Calculated properties

Calculations on TlCl (space group Pm-3m, #221) with DFT (PBEsol) yield an atomic volume of 27 Å³ per atom. In the lab, it shows a volume of 29.68 Å³/atom (diffraction).

With PET-OMat-S (machine-learned potential), we obtain for SnZn₃O (space group Pm-3m, #221) a lowest optical phonon frequency at Γ (imaginary shown as negative) of -121.3 cm⁻¹.

With r²SCAN+U+rVV10, we obtain for SnMn₂HgCl₈ (space group P2/m, #10) an electron band mass of 1.30 m0.

With r²SCAN+rVV10, we obtain for GaGe2As (space group R3m) a ρ of 5.32 g/cm³, a decomposition energy (negative if stable) of 25 meV/atom and an E_coh per atom of 3.75 eV atom⁻¹.

With r²SCAN with HSE06 band edges, we obtain for interstitial Li in Li2Ti6O13 (space group C2/m) (in the growth that favours it most) (remark: further charges may be stable) a defect formation energy at mid-gap of -1.01 eV.

With OFR2, we obtain for AlW₂Ti₂C₃ (space group P6₃mc, #186) a density of states within about 0.4 eV of the Fermi energy of 0.291 states/eV per atom.

With DFT (r2SCAN), we obtain for VBiBaO₅ (space group P-1, #2) a Fröhlich coupling constant α for electrons of 5.52, a Frohlich coupling strength for holes of 5.25, a polaronic binding energy of a hole of 271 meV and an average ħω_LO of 48 meV.

Calculations on CuPdRhNb (space group I-4m2, #119) with DFT (r2SCAN) yield an ε_2^inter(0.5 eV) of 5.3, an ε_2^inter(0.75 eV) of 12, an ε_2^inter(1 eV) of 22, an ε_2^inter(1.25 eV) of 34, an ε_2^inter(1.5 eV) of 31 and an ε_2^inter(2 eV) of 33.

With hybrid DFT (HSE06), we obtain for GaRhMoO6 (space group P42nm) a theoretical minimum direct band gap of 1.51 eV and a theoretical band gap in the presence of spin-orbit coupling of 1.48 eV.

Calculations on BaIn2SnO6 (space group R-3) (on the lattice of SrIn2SnO6) with DFT (r2SCAN) (remark: doubtful) yield a harmonic mean of the directional hole effective masses of 1.950 m0.

With hybrid DFT (HSE06), we obtain for a substitutional F impurity at the S site (F_S) in Dy₂OS₂ (space group P2₁/c, #14) (site 4e at 0.18 0.63 0.58) (remark: 4f levels left out) a (0/+) thermodynamic transition level above the valence band edge of 3.45 eV and a (0/+) thermodynamic transition level below the conduction band edge of 0.09 eV.

Calculations on PbSnGe₂Te₆ (space group P312, #149) with DFT (LDA) yield an E_f of -0.1 eV atom⁻¹.

Calculations on MgCoGe (space group Pnma) with DFT (r2SCAN) yield a Co–Ge nearest-neighbor distance of 2.35 angstrom and a Mg–Co nearest-neighbor distance of 2.69 angstrom.

Calculations on HfBaS₃ (space group R-3c, #167) with r²SCAN+D3(BJ)-ATM yield a theoretical smallest direct gap of 1.492 eV.

With r²SCAN+rVV10, we obtain for C₁₅H₁₀Br₂ClHgN₃O (space group P-1, #2) a hull distance of 269 meV/atom, an E_coh per atom of 4.99 eV atom⁻¹, a ρ of 2.73 g/cm³ and a formation energy per atom including spin-orbit coupling of -0.103 eV atom⁻¹.

With r²SCAN+U, we obtain for Rb2Cu9CdV6O26 (space group Pm) (remark: the magnetic order is undecided) a magnetic moment of 0.0 Bohr magnetons per atom.

With BLYP, we obtain for RhLaBa₂O₆ (space group Fm-3m, #225) a density of states within about 0.2 eV of the Fermi energy of 0.391 states/eV per atom, a spin polarisation in the vicinity of the Fermi level of -88.89 % and a max. atomic spin moment m_s of 1.034 μB.

With rVV10, we obtain for NiS₆F₂ (space group C2/m, #12) a lowest optical phonon frequency at Γ (imaginary shown as negative) of 51.91 cm⁻¹.

With DFT (r2SCAN), we obtain for VFe2PdPt5 (space group Fmm2) (remark: doubtful) a magnetic moment of 0.7 Bohr magnetons per atom.

Calculations on a neutral Ni-on-Co antisite in Co4NiSi5 (space group P4/m) (30-atom cell) with DFT (r2SCAN) (remark: doubtful: the cell may not be fully relaxed) yield a density of states within about 0.4 eV of the Fermi energy of 0.432 states/eV per atom, a spin polarisation in the vicinity of the Fermi level of -19.10 %, a M_tot per cell of 4.484 μB and a max. atomic spin moment m_s of 0.676 μB.

With DFT (PBEsol), we obtain for NbVF6 (space group I4/mmm) (+3% biaxial strain in the (001) plane) a density of states within about 0.4 eV of the Fermi energy of 0.493 states/eV per atom, a maximum phonon frequency at Γ (simulation cell) of 549.8 cm⁻¹, a max. atomic spin moment m_s of 2.054 μB, a strain energy of 20.68 meV/atom and a mean in-plane stress σ_∥ (positive = tensile) of 6.493 GPa.

Calculations on C₁₆H₃₈I₂N₄O₂ (space group P-1, #2) with r²SCAN+rVV10 yield a stiffness matrix element C24 of -3.6 GPa, a stiffness matrix element C25 of -0.6 GPa, a stiffness matrix element C26 of 3.5 GPa, a stiffness matrix element C34 of -1.5 GPa, a stiffness matrix element C35 of 0.5 GPa and a stiffness matrix element C36 of -1.9 GPa.

Calculations on PtSrGe (space group P2₁3, #198) with HSE06, intrinsic part, bands filled at 300 K yield a spin Hall conductivity (HSE06) of 306 ħ/e S/cm and an unconventional spin Hall conductivity (HSE06, spin polarisation along the spin flow) of 33 ħ/e S/cm.

With phonons alone in r²SCAN, at 300 K, we obtain for θ-Al₂Cu (spin-orbit: if heavy) a phonon-limited electrical resistivity at 300 K of 5.58 micro-ohm cm and a conduction-electron mean free path at 300 K calculated with r2SCAN plus any correction for spin-orbit interaction of 15.6 nm. When it is measured, the resistivity is 7 μΩ cm (θ, body-centred tetragonal, 293 K).